Within r²SCAN+rVV10, Cl2 Mg1 O2 Sr2 in I4/mmm, #139 is found to have a bulk elastic modulus of 67 GPa.

Within r²SCAN+U, H1 Mn1 Ni1 O3 in Cmc2_1, #36 is found to have a bulk elastic modulus of 146 GPa.

In the lab, MgMn2O4 (tetragonal spinel, I41/amd) shows a bulk modulus of 156 GPa (high-pressure synchrotron powder XRD). magnesium manganite in I4_1/amd, #141 was studied in DFT (r2SCAN), where its bulk elastic modulus equals 144 GPa.

Within PET-OMat-S (machine-learned potential), Fe1 Ni1 Ti4 in P4/mmm, #123 is found to have a bulk elastic modulus of 140 GPa.

Within DFT (r2SCAN), H7 Mg3 Mn1 in P6_3/mmc, #194 is found to have a bulk elastic modulus of 69 GPa.

Within DFT (r2SCAN), Ca2 Pd1 Pt1 in Fm-3m, #225 is found to have a bulk elastic modulus of 71 GPa.

Within DFT (r2SCAN), Al5 La1 Ni2 in Immm, #71 is found to have a bulk elastic modulus of 102 GPa.

Ca2 Cd1 Rh3 in R-3m, #166 was studied in PET-OMat-S (machine-learned potential), where its bulk elastic modulus equals 97 GPa.